Computed values

When ScAu8 intermetallic (I4/mmm, no. 139) is calculated with DFT-r2SCAN, the density ρ is 16.81 g/cm^3, the E_compound − E_competing phases is 50 meV/atom, the E_coh per atom is 3.76 eV atom⁻¹ and the total DOS at the Fermi energy is 0.39 per eV per atom. As measured, BN (F-43m) has a cohesive energy of 6.76 eV per atom (with the zero-point energy taken out). As measured, BN (phase not stated) has a density of 2.2 g/cm³ (293 K). When BN (R3m, no. 160) is calculated with r2SCAN+rVV10, the density ρ is 3.51 g/cm^3, the E_compound − E_competing phases is 34 meV/atom and the E_coh per atom is 6.92 eV atom⁻¹. When Mg2V3S5 (magnesium vanadium sulfide) (P-3m1, no. 164) is calculated with DFT-r2SCAN, the density ρ is 3.62 g/cm^3, the E_compound − E_competing phases is 30 meV/atom and the E_coh per atom is 4.65 eV atom⁻¹. When Y3Pd2In3 intermetallic (P-62m, no. 189) is calculated with DFT-r2SCAN, the density ρ is 7.32 g/cm^3, the E_compound − E_competing phases is 26 meV/atom, the E_coh per atom is 4.29 eV atom⁻¹ and the total DOS at the Fermi energy is 0.53 per eV per atom. Measurements on WO3 (monoclinic, P21/c) find a density of 7.2 g/cm³. We ran DFT-PBEsol on WO3 (Pnma) and found that its density ρ is 7.174 g/cm^3, its average nearest-neighbor distance is 1.900 Å, its lattice parameter a is 5.370 Å, its b-axis lattice constant is 7.521 Å, its c lattice constant is 5.315 Å and its avg. NN distance at the W site (6 neighbors) is 1.900 Å. When LiTiAl6 intermetallic (P4/mmm, no. 123) is calculated with DFT-r2SCAN, the density ρ is 2.87 g/cm^3, the E_compound − E_competing phases is 29 meV/atom, the E_coh per atom is 3.73 eV atom⁻¹ and the total DOS at the Fermi energy is 0.42 per eV per atom. We ran DFT-r2SCAN on CdPoO3 (R-3, no. 148) and found that its density ρ is 8.40 g/cm^3, its E_compound − E_competing phases is 25 meV/atom and its E_coh per atom is 3.50 eV atom⁻¹. We ran DFT-r2SCAN on CsRaAs (cesium radium arsenide) (F-43m, no. 216) and found that its density ρ is 5.13 g/cm^3, its E_compound − E_competing phases is 116 meV/atom and its E_coh per atom is 2.45 eV atom⁻¹. When Ba5Tl3 (P63/mcm) is calculated with DFT-r2SCAN, the density ρ is 5.85 g/cm^3, the E_compound − E_competing phases is 49 meV/atom, the E_coh per atom is 2.45 eV atom⁻¹ and the total DOS at the Fermi energy is 0.72 per eV per atom. We ran DFT-r2SCAN on Ti3Mn5Al intermetallic (C2/m, no. 12) and found that its density ρ is 5.71 g/cm^3, its E_coh per atom is 3.93 eV atom⁻¹ and its total DOS at the Fermi energy is 0.77 per eV per atom. We ran r2SCAN+rVV10 on a-ZnO-SnO2-Ga2O3-In2O3 (molar ratio 43.4:36.1:17.5:3) (remark: a learned potential made the glass) and found that its density ρ is 5.99 g/cm^3. Experimentally, CaO2 (I4/mmm) has a density of 3.23 g/cm³. We ran DFT-r2SCAN on CaO2 (calcium oxide) (P-6m2, no. 187) and found that its density ρ is 2.88 g/cm^3, its E_compound − E_competing phases is 212 meV/atom and its E_coh per atom is 4.54 eV atom⁻¹. We ran r2SCAN+rVV10 on Ta2MoS6 (tantalum molybdenum sulfide) (Cm, no. 8) and found that its density ρ is 6.32 g/cm^3, its E_compound − E_competing phases is 15 meV/atom, its E_coh per atom is 5.69 eV atom⁻¹ and its total DOS at the Fermi energy is 0.42 per eV per atom. When BaAgBSe3 (C2/m, no. 12) is calculated with r2SCAN+rVV10, the density ρ is 5.37 g/cm^3. When Sm2O2Se (P-3m1, no. 164) is calculated with DFT-r2SCAN (remark: 4f levels left out), the density ρ is 7.34 g/cm^3. We ran r2SCAN+rVV10 on Cu4Bi2O (copper bismuth oxide) (P-1, no. 2) and found that its density ρ is 9.45 g/cm^3, its E_compound − E_competing phases is 79 meV/atom, its E_coh per atom is 3.74 eV atom⁻¹ and its total DOS at the Fermi energy is 0.26 per eV per atom. We ran r2SCAN+rVV10 on a-As45Se40Ge15 (remark: a learned potential made the glass) and found that its density ρ is 4.464 g/cm^3, its E-modulus is 21.493 GPa, its average CN is 2.757, its bond length (mean) is 2.440 Å and its formation energy E_f is -0.041 eV atom⁻¹. When Tl2TeO2F4 (I4/m) is calculated with DFT-r2SCAN, the density ρ is 6.461 g/cm^3, the average nearest-neighbor distance is 2.118 Å, the lattice parameter a is 5.691 Å, the c lattice constant is 10.23 Å and the avg. NN distance at the Tl site (8 neighbors) is 2.978 Å. We ran DFT-r2SCAN on NbRh5P (P4/mmm) and found that its density ρ is 10.62 g/cm^3, its E_compound − E_competing phases is 5 meV/atom, its E_coh per atom is 5.98 eV atom⁻¹ and its total DOS at the Fermi energy is 0.71 per eV per atom. We ran r2SCAN+rVV10 on amorphous Ge21As18Se61 (remark: a learned potential made the glass) and found that its density ρ is 4.226 g/cm^3, its E-modulus is 14.912 GPa, its average CN is 2.593, its bond length (mean) is 2.402 Å and its formation energy E_f is -0.135 eV atom⁻¹. When a-S62Ge38 is calculated with r2SCAN+rVV10 (remark: a learned potential made the glass), the density ρ is 3.00 g/cm^3. When La4Fe6O15 (lanthanum iron oxide) (Cm, no. 8) is calculated with DFT-r2SCAN, the density ρ is 5.54 g/cm^3 and the E_compound − E_competing phases is 64 meV/atom. When LaZrIr intermetallic (P4/nmm, no. 129) is calculated with DFT-r2SCAN, the density ρ is 9.40 g/cm^3, the E_compound − E_competing phases is -31 meV/atom, the E_coh per atom is 6.34 eV atom⁻¹ and the total DOS at the Fermi energy is 1.10 per eV per atom. We ran DFT-r2SCAN on Ba3AgRu2O9 (barium silver ruthenium oxide) (P-3m1, no. 164) (remark: elastically unstable) and found that its density ρ is 6.84 g/cm^3.